First-principles data

Q: What does PBEsol give for Ge4Si3 (space group R3m)?
A: The formation energy from the elements is 0.02 eV per atom.

Task: estimate the PBEsol result for Cs2PdBi2 (space group Cmcm).
Answer: formation energy from the elements -0.40 eV per atom

Q: What does MACE-MPA-0 (machine-learned potential) give for Ag6In2BiSb (space group P-6m2)?
A: The formation energy from the elements is 0.10 eV per atom.

Task: estimate the PET-OMat (a learned potential that was trained on PBE), at its own relaxed structure and not DFT's result for Y5Si3 (space group P63/mcm).
Answer: formation energy from the elements -0.72 eV per atom

Task: estimate the r²SCAN result for HgSn2 (space group P6/mmm) (no spin).
Answer: formation energy from the elements 0.11 eV per atom

Q: What does r²SCAN give for Zr10Rh9CuSn2Bi8 (space group P-4)?
A: The formation energy from the elements is -0.80 eV per atom.

Q: What does r2SCAN+rVV10 give for LaRu2GeSi (space group I4mm)?
A: The formation energy from the elements is -0.85 eV per atom.

Task: estimate the LDA result for Cs2SrPb2Se4 (space group C2/m) (remark: doubtful: it includes the strain energy of another functional's geometry).
Answer: formation energy from the elements -1.07 eV per atom

Q: What does r²SCAN give for ScTaFeCo (space group P4mm)?
A: The formation energy from the elements is -0.16 eV per atom.

Q: What does r2SCAN+rVV10 give for La4GeTe3 (space group Cmmm)?
A: The formation energy from the elements is -1.71 eV per atom.

Q: What does r²SCAN give for Sr2Pt3Zn4 (space group Cmce)?
A: The formation energy from the elements is -0.65 eV per atom.

Q: What does r2SCAN+rVV10 give for Mg (space group P2/m)?
A: The formation energy from the elements is 0.06 eV per atom.

Q: What does PBEsol give for La2Pt3HfGe4 (space group P-4m2)?
A: The formation energy from the elements is -0.97 eV per atom.

Q: What does LDA give for MoSi2-type Au2Al (space group I4/mmm) (remark: doubtful: it includes the strain energy of another functional's geometry)?
A: The formation energy from the elements is -0.36 eV per atom.
In experiments on Au2Al (phase not stated), the formation enthalpy is -25 kcal/mol, or -0.361 eV/atom (298 K).

Q: What does r2SCANh give for Ca3Zn3Te2O12 garnet?
A: The formation energy from the elements is -2.11 eV per atom.

Task: estimate the r²SCAN result for SmPaO4 (space group R-3m).
Answer: formation energy from the elements -3.99 eV per atom

Q: What does r²SCAN give for Zr4TaB2 (space group Pm)?
A: The formation energy from the elements is -0.45 eV per atom.

Q: What does r²SCAN give for ScPdAgAu (space group I-4m2)?
A: The formation energy from the elements is -0.62 eV per atom.

Task: estimate the PBE result for empressite (AgTe).
Answer: formation energy from the elements -0.04 eV per atom

Task: estimate the r²SCAN result for Ag6Zn7 (space group R-3m).
Answer: formation energy from the elements -0.05 eV per atom

Q: What does HSE06 give for SrCo2GeP (space group I4mm) (remark: doubtful: it includes the strain energy of another functional's geometry)?
A: The formation energy from the elements is -0.42 eV per atom.

Q: What does HSE06 give for Co4Cu3PtNi6 (space group P1) (remark: doubtful: it includes the strain energy of another functional's geometry)?
A: The formation energy from the elements is -0.05 eV per atom.

Q: What does r²SCAN give for RaLa3Sc4O11(OH) (space group Pm)?
A: The formation energy from the elements is -3.50 eV per atom.

Task: estimate the r2SCAN+rVV10 result for C16H14N2O2S (space group P-1).
Answer: formation energy from the elements -0.11 eV per atom

Task: estimate the r²SCAN result for TiSb (space group Cmcm).
Answer: formation energy from the elements -0.54 eV per atom
As measured, TiSb (P63/mmc) has a formation enthalpy of -126.6 kJ/mol, or -0.6561 eV/atom (powder, 298 K, high-temperature direct synthesis calorimetry).

Task: estimate the PBEsol result for Li4MgPd4Cu (space group Cmmm).
Answer: formation energy from the elements -0.37 eV per atom

Q: What does r²SCAN give for CeU3Np2S6 (space group C2/m)?
A: The formation energy from the elements is -1.96 eV per atom.

Q: What does r²SCAN give for MnAg3 (space group I4/mmm)?
A: The formation energy from the elements is 0.04 eV per atom.

Q: What does r²SCAN give for PdSbO4 (space group P2/c)?
A: The formation energy from the elements is -1.01 eV per atom.

Q: What does r²SCAN give for CaZr2Ir2 (space group P4/mbm)?
A: The formation energy from the elements is -0.66 eV per atom.

Task: estimate the r²SCAN result for monoclinic TcO2.
Answer: formation energy from the elements -1.67 eV per atom
When it is measured, the formation enthalpy is -103.4 kcal/mol (298 K).

Q: What does r²SCAN give for YSc2Zr (space group Amm2)?
A: The formation energy from the elements is 0.09 eV per atom.